HSEsol run on monoclinic KClO₃ (space group P2₁/m, #11) finished: volume = 17 Å3/atom; vs measured: volume = 17.05 Å³/atom (diffraction)
r2SCAN+rVV10 run on monoclinic Ga₂O₃(100) on a tetragonal ZnF₂(101) substrate finished: work per unit area to separate the interface into two free surfaces = 0.900 J/m², minimum distance across the interface d_min = 1.93 Å, interface dipole = -0.194 eV
DFT-r2SCAN run on tetragonal Ru₅VNb₄ (space group P4/mmm, #123), 99Ru Mössbauer spectrum finished: average isomer shift relative to Ru metal = 0.06 mm/s
r2SCAN+rVV10 shifted to the HSE06 gap run on MoOCl4 (space group P-1) finished: calculated E_onset − E_g = 0.05 eV, direct absorption onset at α = 10 μm⁻¹ = 2.52 eV, optical absorption coefficient for vertical transitions at a wavelength of 589 nm = 0.00 per μm, η_max of an ideal 0.5 μm thick solar cell (direct transitions only) = 14.2 %